Li5CrI8 in Cmmm by r2SCAN+U+rVV10 => volume per atom 29 Å³ per atom
Ba3ZrNb2O9 in P-3m1 by r²SCAN => volume per atom 14 Å³ per atom
cesium hexafluoroosmate(V) in R-3m by r2SCAN+rVV10 => volume per atom 18 Å³ per atom
CaLaNi2Pt6B2 in Cmmm by r²SCAN => volume per atom 16 Å³ per atom
scandium disilicide in Cmcm by HSE => volume per atom 17 Å³ per atom; vs measured: ScSi2 (P6/mmm): volume 15.02 Å³/atom (diffraction)
LaHfGe3 in P6_3/mmc by r²SCAN => volume per atom 22 Å³ per atom
Cs12Pb11GeBr24Cl12 in Cm by HSEsol => volume per atom 36 Å³ per atom
palladium, +1.5% biaxial strain in the (111) plane by r²SCAN => volume per atom 15 Å³ per atom; vs measured: unstrained Pd (Fm-3m): volume 14.75 Å³/atom (diffraction)
CsAgSeBr6 in P312 by r2SCAN+rVV10 => volume per atom 38 Å³ per atom
Cd2MgZn3Se6 in P1 by GGA-PBEsol => volume per atom 25 Å³ per atom
Mn4InC2As in P-6m2 by r²SCAN => volume per atom 12 Å³ per atom
BaThAs2 in R-3m by r2SCAN+rVV10 => volume per atom 32 Å³ per atom
HfZrN2 in P6_3/mmc by r²SCAN => volume per atom 12 Å³ per atom
Mg2O in P-3m1 by r²SCAN => volume per atom 13 Å³ per atom
NaTl2AsF6 in Fm-3m by r²SCAN => volume per atom 16 Å³ per atom
LaNb3O9 in P21/m by r²SCAN => volume per atom 13 Å³ per atom
Pt3Ni4Cu in I4/mmm, at 15 GPa by rVV10 (remark: doubtful) => volume per atom 12 Å³ per atom
UNiGe in Pnma by r²SCAN => volume per atom 18 Å³ per atom
Tl3Pr2PmS6 in C2/m by r2SCAN+rVV10 => volume per atom 28 Å³ per atom
In27P26N in F-43m by r2SCAN+rVV10 => volume per atom 25 Å³ per atom
UNbO5 in P222_1 by r2SCAN+U => volume per atom 14 Å³ per atom
Mg2CdH6 in Fm-3m by GGA-PBEsol => volume per atom 9 Å³ per atom
copper(III) fluoride in R-3c by DFT-LDA => volume per atom 11 Å³ per atom
BaCaS2 in R-3m, +0.8% biaxial strain in the (0001) plane by WC => volume per atom 27 Å³ per atom